HSE03 gives trigonal Ga2BP3 (P3m1) a calculated smallest direct gap of 1.499 eV.
DFT-r2SCAN predicts that rhombohedral BeZn4S4Te (R3m) (-2.4% uniaxial strain along [11-20]) has a calculated smallest direct gap of 0.544 eV.
HISS predicts that orthorhombic Ga2Te5 (Cmc21) has a calculated smallest direct gap of 1.560 eV. When Ga2Te5 (I4/m) is measured, the smallest direct gap is 1.36 eV (film, optical absorption corrected for scattering).
DFT-PBEsol predicts that hexagonal SrTa4O11 (P6322) has a calculated smallest direct gap of 3.709 eV.